DFT results

| crystal | symmetry | case | theory | remark | result | experimental value |
|---|---|---|---|---|---|---|
| langasite-type Ba3Zn3(TeO6)(PO4)2 | - | - | r²SCAN | - | energy above hull 0.0 meV/atom; cohesive energy 5.01 eV/atom; density 5.14 g/cm³; formation energy with spin-orbit coupling -2.425 eV/atom | - |
| amorphous Co82Fe5B13 alloy (at.%) | - | - | r²SCAN | a learned potential made the glass | density 8.51 g/cm³ | - |
| Ba4Pt3O9 | P1 | - | r²SCAN0 | - | theoretical band gap 4.57 eV | - |
| monoclinic hafnium(IV) oxide | - | interstitial Mo (Mo_{i}) diffusion, q=+2, unpaired electrons: 2 | r²SCAN | this method missed its lab check | migration barrier (along [1 0 1]) 2.84 eV | - |
| Ba2YInTe5 | Cmc21, orthorhombic | - | r²SCAN+rVV10 | - | theoretical band gap 1.06 eV | band gap 1.36 eV (powder, diffuse reflectance) |
| CdZn4Se4S | Imm2, orthorhombic | In_{Cd}, growth conditions giving the lowest defect formation energy | r²SCAN with HSE06 band edges | further charges may be stable | formation energy with Fermi level at valence band top (charge +1) -1.23 eV; formation energy with Fermi level at valence band top (charge -1) 3.69 eV | - |
| Ga(NH2)F2 | P212121 | - | HSE06 | - | theoretical least direct gap 5.84 eV | - |
| Al2AsSb | P3m1 | -0.5% biaxial strain in the (0001) plane | HSE06 | - | theoretical smallest direct gap 1.007 eV | - |
| LaTh3Bi4 | Cmmm, orthorhombic | - | r²SCAN+rVV10 | - | nearest neighbours (Th–Bi) 3.23 Å; nearest neighbours (La–Bi) 3.26 Å | - |
| SrPdAl5 | P4/mmm, tetragonal | - | r²SCAN | - | plasma frequency 5.09 eV; rms Fermi velocity 8.66 ×10⁵ m/s; resistivity times mean free path 17.4 ×10⁻¹⁶ Ω m²; lowest plasma frequency 3.64 eV; highest plasma frequency 5.68 eV; resistivity times mean free path along best axis 14.2 ×10⁻¹⁶ Ω m² | - |
| P63mc GaN(11-20) on F-43m BeTe(110) | - | - | r²SCAN+rVV10 | - | work of separation 0.951 J/m²; shortest distance across 1.58 Å; interface dipole 0.0364 eV | - |
| LiTiPdAl | F-43m, cubic | - | AM05 | - | theoretical band gap 0.84 eV | - |
| a-Ge36Se42S22 (at.%) | - | - | r²SCAN+rVV10 | a learned potential made the glass; its conductivities tend to be high | Cahill-Pohl minimum thermal conductivity at 300 K 0.30 W/(m K); Cahill-Pohl minimum thermal conductivity at high temperature 0.30 W/(m K); longitudinal speed of sound 2.45 km/s; transverse speed of sound 1.36 km/s | - |
| MgAu2 | Cmcm, orthorhombic | - | r²SCAN | - | states at the Fermi level 0.25 per eV per atom | - |
| amorphous Si77Y23 oxynitride with 52% N | - | - | r²SCAN+rVV10 | a learned potential made the glass | density 3.473 g/cm³; Young's modulus 151.934 GPa; mean coordination of the cations 4.554; mean bond length 1.922 Å; formation energy -2.139 eV/atom | - |
| MgAg2Au6 | C2/m | - | r²SCAN | - | resistivity times mean free path along worst axis 10.9 ×10⁻¹⁶ Ω m² | - |